Values from experiment

compound & method & volume of the conventional unit cell \\
\hline
CoCl2 (R-3m, hexagonal axes, 9 atoms per cell, diffraction) & experiment & 189.8 Å³, or 21.09 Å³ per atom \\
Hg3SO4O2 (schuetteite, P3121, Z = 3) & experiment & 435 Å³, or 14.50 Å³ per atom \\
ZnCl2 (γ, P42/nmc, Z = 2) & experiment & 145.1 Å³, or 24.19 Å³ per atom \\
TaAs (I41md, Z = 4) & experiment & 137.5 Å³, or 17.18 Å³ per atom \\